formula  space group  system  method  remark  result  measured
BGSe (BaGa4Se7)  Pc, No. 7  -  r2SCAN+rVV10  -  shear modulus 17.4 GPa; tensile modulus 45.0 GPa; Poisson's ratio 0.29; ρ_calc 5.12 g/cm³; bulk modulus 35.3 GPa; Ranganathan–Ostoja-Starzewski anisotropy index 0.96  Young's modulus = 57.6 GPa (single crystal, 289.85 K, nanoindentation)
Zr6Pt2P  P-62m, No. 189  -  r2SCAN  -  compression modulus 145 GPa  -
Tl2CdGeTe4  I-42m, No. 121  temperature: 300 K  r2SCAN+rVV10  -  a-axis lattice thermal conductivity 0.25 W m-1 K-1; b-direction phonon thermal conductivity k_ph 0.25 W m-1 K-1; phonon thermal conductivity parallel to c 0.59 W m-1 K-1  -
hexagonal Zr(0001)/rhombohedral Ga3PO7(11-20) interface  -  -  r2SCAN+rVV10 with HSE06 band edges  this method failed a lab check: a barrier's change between two metals on one substrate  electron Schottky barrier 0.52 eV; hole Schottky barrier 4.95 eV  -
ZrRu2IrB  P4/mmm, No. 123  -  r2SCAN  -  n(Zr 4d) per atom summed over filled states 2.7; band center ε_4d − E_F of occupied Zr states -2.91 eV; n(Ru 4d) per atom summed over filled states 7.3; band center ε_4d − E_F of occupied Ru states -2.77 eV; n(Ir 5d) per atom summed over filled states 7.8; band center ε_5d − E_F of occupied Ir states -3.66 eV  -
Cs2PuI5Cl  I4mm  -  r2SCAN+rVV10 shifted to the HSE06 gap  -  refractive index extrapolated to infinite wavelength 2.14; optical dielectric constant 4.60; n at 589 nm 1.73; static electronic birefringence 0.048; birefringence (λ = 589 nm) 0.277; optical absorption edge at 1 μm⁻¹ (direct transitions only) 1.51 eV  -
Si70H30 glass (at.%, density 1.919 g/cm³)  -  -  r2SCAN+rVV10  a learned potential made the glass; this method failed its lab check; its conductivities tend to be low  thermal conductivity (Allen-Feldman, 300 K) 0.482 W m-1 K-1; thermal diffusivity coefficient at room temperature 0.298 mm²/s  -
Ru6Ga5Ge  Cmmm  -  linear response in r2SCAN  -  electron-phonon coupling constant 0.77  -
Ti8N7  P-3m1, No. 164  -  r2SCAN  -  average volume per atom 10.0 Å3/atom  -
monoclinic hafnium(IV) oxide  P2_1/c, No. 14  complex of substitutional F on the O site and H at an interstitial site  r2SCAN  -  complex binding energy (> 0 is attractive) for (F_O–H_i)^2+ from F_O^+ + H_i^+ -0.13 eV; complex binding energy (> 0 is attractive) for (F_O–H_i)^0 from F_O^+ + H_i^- 0.44 eV; complex binding energy (> 0 is attractive) for (F_O–H_i)^2- from F_O^- + H_i^- 0.47 eV  -
NbO(AsO4)  P4/n, No. 85  -  HSE06  -  theoretical lowest direct bandgap 4.96 eV  -
Cu2HfI6(010) surface  P1, No. 1  -  r2SCAN+D4  -  specific surface energy 0.19 J/m2  -